Task: estimate the r2SCAN+rVV10 result for Nb2CCl2 (R-3m).
Answer: cell volume per atom 17 A^3/atom

Task: estimate the r²SCAN result for KTaF6 (P63/mmc).
Answer: cell volume per atom 23 A^3/atom

Task: estimate the LDA result for delta3-MoN.
Answer: cell volume per atom 10 A^3/atom
In experiments on MoN (P63mc), the volume is 10.01 Å³/atom (diffraction).

Task: estimate the r2SCAN+rVV10 result for Fr3SnBr5 (Pnma).
Answer: cell volume per atom 43 A^3/atom

Q: What does r²SCAN give for OsGa3 (P42/mnm)?
A: The cell volume per atom is 18 A^3/atom.

Task: estimate the r²SCAN result for ScZr2Tc (Fm-3m).
Answer: cell volume per atom 20 A^3/atom

Task: estimate the r2SCAN+U result for Fe2O3 (C2/c).
Answer: cell volume per atom 11 A^3/atom
Experimentally, it has a volume of 10.07 Å³/atom (293 K, diffraction).

Task: estimate the LDA result for AlIn3Sb4 (P-43m).
Answer: cell volume per atom 32 A^3/atom

Q: What does r²SCAN give for AlN?
A: The cell volume per atom is 10 A^3/atom.
Experimentally, it has a volume of 10.43 Å³/atom (diffraction).

Task: estimate the r²SCAN result for CuSe2 (Pnnm).
Answer: cell volume per atom 20 A^3/atom
In the lab, it shows a volume of 19.43 Å³/atom (diffraction).

Q: What does LDA give for chalcopyrite CuInSe2 (I-42d)?
A: The cell volume per atom is 23 A^3/atom.
Experiment gives it a volume of 24.30 Å³/atom (293 K, diffraction).

Task: estimate the GGA-PBEsol result for cubic Rb2S.
Answer: cell volume per atom 38 A^3/atom
In the lab, it shows a volume of 37.31 Å³/atom (diffraction).

Task: estimate the r2SCAN+D4 result for ZrCl3 (P21/m).
Answer: cell volume per atom 25 A^3/atom
In experiments on ZrCl3 (C2/m), the volume is 40.84 Å³/atom (diffraction).

Q: What does GGA-PBE give for antifluorite Li2Te?
A: The cell volume per atom is 23 A^3/atom.
When it is measured, the volume is 22.93 Å³/atom (diffraction).

Task: estimate the r²SCAN result for ThPtC6 (P-3m1).
Answer: cell volume per atom 13 A^3/atom

Task: estimate the r²SCAN result for CoAs (P63/mmc).
Answer: cell volume per atom 13 A^3/atom
Measurements on CoAs (Cmcm) find a volume of 13.43 Å³/atom (diffraction).